Calculated properties

| crystal | symmetry | case | functional | volume [Å³/atom] | measured |
|---|---|---|---|---|---|
| Mg3ZnSeS2Te | #25 | Pmm2 ordering, 57% unlike pairs | PET-OMat-S (machine-learned potential) | 26 | - |
| NaLiWO4 | I-4 | - | PET-OMat-S (machine-learned potential) | 17 | - |
| Ru3Co4Ga | #123 | - | MACE-MPA-0 (machine-learned potential) | 12 | - |
| CaPd4In | F-43m | - | r²SCAN | 18 | - |
| HfZr2Ru3 | #123 | uniaxial [001] strain of -1.5% | MACE-MPA-0 (machine-learned potential) | 17 | - |
| Ta4Ge | #3 | - | r²SCAN | 18 | - |
| ZrNb2Mn | #123 | - | GGA-PBEsol | 17 | - |
| Li2InBS4 | #82 | - | GGA-PBEsol | 19 | - |
| NaWO2N | #19 | - | HSE06+D3 | 11 | - |
| Ca2YAgSe4 | P2/m | - | r²SCAN | 25 | - |
| Cu2MgSnS4 | I-42m | - | PET-MAD-S 1.6 (machine-learned potential) | 21 | - |
| Rb2AuBr3Cl | #38 | - | PET-MAD-S 1.6 (machine-learned potential) | 36 | - |
| Be2SiC2 | P-4m2 | - | r²SCAN | 8 | - |
| InGa3BAs5 | #8 | - | PET-MAD-S 1.6 (machine-learned potential) | 22 | - |
| ScInSe2 | #164 | - | SG4 | 24 | - |
| Al2PuCmO6 | #8 | - | r²SCAN | 11 | - |
| ZrBe4C3 | #166 | - | r²SCAN | 8 | - |
| epsilon-zirconium(II) hydride | - | - | r²SCAN | 9 | volume = 9.25 Å³/atom (diffraction) |
| PdC10N2H10Cl4 | C2/m | - | r2SCAN+rVV10 | 11 | volume = 11.72 Å³/atom (298 K, diffraction) |
| Gd5Mo2O12 | C2/m | - | r²SCAN | 14 | - |
| Si3MoRu2 | #123 | - | MS0 | 13 | - |
| Sc2Rh4ZnPb | #166 | - | r2SCAN+rVV10 | 16 | - |
| Y3Co2Si7 | Amm2 | - | r²SCAN | 17 | - |
| La2Pt3Ga6 | #189 | - | r²SCAN | 20 | - |